wurtzite-stannite Cu2CdSiS4, N_S center, 2a site at (0, 0.71, 0.34); r2SCAN with HSE06 band edges (remark: further charges may be stable); number of unpaired electrons in the 0 charge state 1; number of unpaired electrons in the -1 charge state 0.00
HfTa2Fe9 (R-3m, No. 166); DFT-r2SCAN; DOS(EF) (with SOC) 0.54 per eV per atom; cohesive energy including spin-orbit coupling 5.28 eV atom⁻¹
NaClO4·2H2O (P-1, No. 2); r2SCAN and r2SCAN+rVV10; high-frequency dielectric constant ε∞ 2.09; lattice contribution to the static dielectric constant 2.67; index of refraction (n) 1.45; Δn 0.033; R (below Eg) 0.033; high-frequency polarizability α∞ 8.15 Å³ per formula unit
titanium diselenide (Pbcn, No. 60), under biaxial strain of -2.4% in the (001) plane; DFT-r2SCAN; lowest zone-center optical phonon frequency (negative if imaginary) 73.68 cm^-1
CuHg2AlSe4 (I-4), (101) surface, ending in half a plane of Se over Hg, Se and Al and, on the other side, ending in half a plane of Se over Hg, Se and Cu; r2SCAN+rVV10; mean surface excess energy per unit area 0.60 J/m2; tensile surface stress averaged over both faces and all in-plane directions 0.3 N/m
HfAl4C4 (P-3m1, No. 164), Vac_C^0 center, 2d (1/3, 2/3, z) with z = 0.63, C-rich chemical potentials; DFT-r2SCAN; formation energy before geometry optimization 1.88 eV
barium orthovanadate (0001)/InGaO3(0001) heterojunction; r2SCAN+rVV10 with HSE06 band edges; VBO (Ba3V2O8 − InGaO3) 2.96 eV; CBO (Ba3V2O8 − InGaO3) 5.01 eV
Ba5Ca2 (I4/mmm, No. 139); DFT-r2SCAN; energy above the hull (EAH) 8 meV atom⁻¹; cohesive energy of the solid 2.04 eV atom⁻¹; calculated density 3.06 g/cm3
(100) In2GeO2N2 surface (Imma, No. 74); r2SCAN+rVV10; E_surf 1.3 J/m2
MgCdHg2Se4 (P3m1, No. 156), P3m1 ordering, 10% unlike pairs; DFT-HSE06; calculated band gap Eg 0.6 eV
LaIrSbO (P4/nmm, No. 129), Sb_Ir^0 center, calculated in a cell of 32 atoms; DFT-HSE06; density of states within about 0.4 eV of the Fermi energy 0.187 states/eV per atom
NaCu2O2 (Pnma, No. 62); DFT-HSE06; calculated band gap Eg 2.6 eV; vs observed: optical gap 2.25 eV (for light polarised along the Cu²⁺ chains, between 7 and 300 K, by spectroscopic ellipsometry, on a single crystal)
TbFe2B2 (I4/mmm, No. 139); DFT-r2SCAN; terbium 5d density of states at the Fermi energy per eV per terbium atom 0.44; iron 3d density of states at the Fermi energy per eV per iron atom 0.65; boron 2p density of states at the Fermi energy per eV per boron atom 0.13
BaBi2S4 (P-6, No. 174); r2SCAN+rVV10 shifted to the HSE06 gap; calculated excess of the optical onset over the energy gap 0.09 eV; optical absorption edge at 10 μm⁻¹ (direct transitions only) 2.68 eV; absorption coefficient at 589 nm from direct transitions 2.7 per μm; ideal PCE at 0.5 μm absorber thickness (direct transitions only) 22.9 %
YSc6InN8 (P4/mmm), neutral Sc vacancy (site 2 of 3), 32-atom cell; DFT-r2SCAN (remark: doubtful: the moment doesn't fit the electron count, so bands are partly filled on this k-mesh); net spin magnetic moment per cell 1.207 Bohr magnetons; maximum local spin moment 0.149 Bohr magnetons
Ti2Ga5 (P4/mbm, No. 127); DFT-r2SCAN; bulk modulus 104 GPa
Ra2Cr2Ti4O13 (C2/m, No. 12); r2SCAN+U; absolute value of the spin moment μS at the Cr site (SOC included) 2.36 Bohr magnetons
amorphous B38N38H24 at 3.210 g/cm³; r2SCAN+rVV10 (remark: a learned potential made the glass); Young's modulus E 616 GPa; mean coordination number (MCN) 3.91; average distance between bonded atoms 1.518 Å; formation energy per atom (E_form) -0.520 eV atom⁻¹; hydrostatic stress (compression positive) 48 GPa
Sr2Au6Ge3 (P-62m, No. 189); DFT-r2SCAN; average Sr Bader charge 1.46 e; average Au Bader charge -0.58 e; average Ge Bader charge 0.18 e
Cr2RuRh (Pmmn); DFT-r2SCAN; calculated band gap Eg 0.0 eV
AgSeO3 (P21/m), +1.5% biaxial strain in the (001) plane; AM05; calculated band gap Eg 0.9 eV
α-lithium nitridovanadate; DFT-r2SCAN; average Li Bader charge 0.86 e; average V Bader charge 1.85 e; average N Bader charge -1.96 e
Ti3Mo2Al (P4/mmm, No. 123); DFT-r2SCAN; bulk modulus 151 GPa
KLaTe2 (R-3m, No. 166), Vac_La center; DFT-HSE06 (remark: further charges may be stable); transition level ε(+3/+2) measured from the VBM 0.31 eV; transition level ε(+3/+2) measured down from the CBM 1.89 eV; transition level ε(+2/+1) measured from the VBM 0.49 eV; transition level ε(+2/+1) measured down from the CBM 1.72 eV; transition level ε(+1/-1) measured from the VBM 1.07 eV; transition level ε(+1/-1) measured down from the CBM 1.13 eV